Q: What does r²SCAN+rVV10 give for Cu2PtBr6 (#148)?
A: The calculated band gap is 0.86 eV.

Measurements on La2MoO6 (I41/acd) find an optical gap of 3.65 eV (at an unstated temperature, by reflection spectroscopy, on a powder).
Q: What does r2SCAN give for La2MoO6 (#142)?
A: The calculated band gap is 3.05 eV.